With r²SCAN+rVV10, we obtain for amorphous HfO2–Lu2O3 (85.7 mol% HfO2, 14.3 mol% Lu2O3) (remark: a learned potential made the glass) a vibrational entropy at 300 K of 2.57 k_B per atom and a zero-point energy of 64.9 meV/atom.
With self-consistent phonons (a learned potential corrected by r²SCAN+rVV10, on DFT's structure as the potential relaxed it when warm), we obtain for IrKSe2 in No. 166 (temperature: 300) a vibrational free energy at 300 K by SCPH in a potential corrected to r2SCAN of -24.6 meV per atom, a vibrational entropy at 300 K by SCPH in a potential corrected to r2SCAN of 136.0 J/(mol K), a temperature from which it is stable by SCPH in a potential corrected to r2SCAN of 0.0 K and an anharmonicity σ, without zero-point motion, at 300 K by SCPH in a potential corrected to r2SCAN of 0.19.
Calculations on InSn5Y8 in No. 82 with r2SCAN yield an energy above hull of 39 meV/atom, a cohesive energy of 4.50 eV/atom, a states at Fermi level of 0.54 per eV per atom, an unenhanced Sommerfeld coefficient of 17.6 mJ/(mol K²), a density of 5.85 g/cm³ and a formation energy with spin-orbit coupling of -0.817 eV/atom.
With PBEsol, we obtain for NiAs-type BaO in P63/mmc an entropy at 298.15 K of 67.88 J/(mol K). Experimentally, BaO (Fm-3m) has a standard entropy of 70.43 J/(mol K).
With PBEsol+DMFT, we obtain for HfMo4Ta3 in No. 123 an electronic heat capacity coefficient γ of 19.560 mJ/(mol K²).
Calculations on IrMg3Y in No. 11 with r2SCAN yield an energy above hull of 40 meV/atom, a cohesive energy of 3.67 eV/atom, a states at Fermi level of 0.57 per eV per atom, an unenhanced Sommerfeld coefficient of 6.70 mJ/(mol K²), a density of 5.36 g/cm³ and a formation energy with spin-orbit coupling of -0.379 eV/atom.
With r²SCAN+rVV10, we obtain for La3Bi2Se in P-3m1 an energy above hull of 16 meV/atom, a cohesive energy of 5.03 eV/atom, a states at Fermi level of 0.36 per eV per atom, an unenhanced Sommerfeld coefficient of 5.04 mJ/(mol K²), a density of 7.55 g/cm³ and a formation energy with spin-orbit coupling of -1.603 eV/atom.
Calculations on PPd5Y in No. 123 with r2SCAN yield an energy above hull of 11 meV/atom, a cohesive energy of 4.78 eV/atom, a states at Fermi level of 0.32 per eV per atom, an unenhanced Sommerfeld coefficient of 5.32 mJ/(mol K²) and a density of 9.53 g/cm³.
With r²SCAN+U, we obtain for CrSnO4 in I-4m2 an energy above hull of 162 meV/atom, a states at Fermi level of 0.05 per eV per atom, an unenhanced Sommerfeld coefficient of 0.78 mJ/(mol K²), a density of 5.36 g/cm³ and a formation energy with spin-orbit coupling of -1.857 eV/atom.
With PBEsol+DMFT, we obtain for the (001) surface of CrIrCo2 in Cmcm (4.0 Å film) an electronic heat capacity coefficient γ of 34.376 mJ/(mol K²).
With PBEsol+DMFT, we obtain for the (100) AuCuPtTi surface in No. 119 (9.7 Å film) an electronic heat capacity coefficient γ of 8.264 mJ/(mol K²).
Calculations on Au2BaS2 in No. 141 with r²SCAN+rVV10 yield an isochoric heat capacity (50 K) of 61.5 J/(mol K), an isochoric heat capacity (100 K) of 85.5 J/(mol K), an isochoric heat capacity (200 K) of 108.5 J/(mol K), an isochoric heat capacity (298 K) of 116.5 J/(mol K), an isochoric heat capacity (600 K) of 122.5 J/(mol K) and an isochoric heat capacity (1000 K) of 124.0 J/(mol K).
Calculations on AlLaPd2 in No. 194 with r2SCAN yield an energy above hull of 0.0 meV/atom, a cohesive energy of 4.83 eV/atom, a states at Fermi level of 0.51 per eV per atom, an unenhanced Sommerfeld coefficient of 4.80 mJ/(mol K²) and a density of 7.55 g/cm³.
With r2SCAN, we obtain for Ni2Ti4Zn5 in No. 10 an energy above hull of 84 meV/atom, a cohesive energy of 3.47 eV/atom, a states at Fermi level of 0.60 per eV per atom, an unenhanced Sommerfeld coefficient of 15.5 mJ/(mol K²) and a density of 6.64 g/cm³.
With r²SCAN+rVV10, we obtain for La3SrTe4 in No. 65 an energy above hull of 26 meV/atom, a cohesive energy of 4.95 eV/atom, a states at Fermi level of 0.56 per eV per atom, an unenhanced Sommerfeld coefficient of 10.48 mJ/(mol K²), a density of 6.14 g/cm³ and a formation energy with spin-orbit coupling of -1.858 eV/atom.
With PBEsol+DMFT, we obtain for Co8MoNb2Ta in No. 156 (at 2.5 GPa) an electronic heat capacity coefficient γ of 65.20 mJ/(mol K²).
With r2SCAN, we obtain for Al4Au2GeLa in No. 129 an energy above hull of 0.0 meV/atom, a cohesive energy of 4.30 eV/atom, a states at Fermi level of 0.19 per eV per atom, an unenhanced Sommerfeld coefficient of 3.60 mJ/(mol K²), a density of 7.59 g/cm³ and a formation energy with spin-orbit coupling of -0.708 eV/atom.
Calculations on CsP2S7V in No. 5 with r2SCAN yield a vibrational entropy (50 K) of 53 J/(mol K), a vibrational entropy (100 K) of 124 J/(mol K), a vibrational entropy (200 K) of 243 J/(mol K), a vibrational entropy (298 K) of 331 J/(mol K), a vibrational entropy (600 K) of 507 J/(mol K) and a vibrational entropy (1000 K) of 644 J/(mol K).
Calculations on amorphous Si (mass density 2.378 g cm⁻³) with r²SCAN+rVV10 (remark: a learned potential made the glass) yield a vibrational entropy at 300 K of 2.45 k_B per atom and a zero-point energy of 59.6 meV/atom.
Calculations on ruthenium(IV) oxide (RuO2) in No. 12 with PBEsol+DMFT yield an electronic heat capacity coefficient γ of 7.155 mJ/(mol K²). In experiments on RuO2 (P42/mnm), the Sommerfeld coefficient is 5.13 mJ/(mol K²) (from 1.1 to 10 K, from the heat capacity, on a single crystal).
Calculations on TbO(OH) in P21/m with r2SCAN yield a vibrational entropy (50 K) of 5.2 J/(mol K), a vibrational entropy (100 K) of 18.8 J/(mol K), a vibrational entropy (200 K) of 48.8 J/(mol K), a vibrational entropy (298 K) of 74.8 J/(mol K), a vibrational entropy (600 K) of 130.0 J/(mol K) and a vibrational entropy (1000 K) of 175.2 J/(mol K).
With r2SCAN, we obtain for IrNi2Sn4 in No. 12 an energy above hull of 44 meV/atom, a cohesive energy of 4.41 eV/atom, a states at Fermi level of 0.46 per eV per atom, an unenhanced Sommerfeld coefficient of 7.49 mJ/(mol K²), a density of 10.02 g/cm³ and a formation energy with spin-orbit coupling of -0.195 eV/atom.
With r2SCAN, we obtain for LiSe2Zr in No. 164 a vibrational entropy (50 K) of 14.8 J/(mol K), a vibrational entropy (100 K) of 45.6 J/(mol K), a vibrational entropy (200 K) of 98.8 J/(mol K), a vibrational entropy (298 K) of 134.8 J/(mol K), a vibrational entropy (600 K) of 202.4 J/(mol K) and a vibrational entropy (1000 K) of 252.8 J/(mol K).
Calculations on Ge4La2Ta3 in No. 14 with r2SCAN yield an energy above hull of 70 meV/atom, a cohesive energy of 5.83 eV/atom, a states at Fermi level of 0.55 per eV per atom, an unenhanced Sommerfeld coefficient of 11.61 mJ/(mol K²), a density of 10.18 g/cm³ and a formation energy with spin-orbit coupling of -0.590 eV/atom.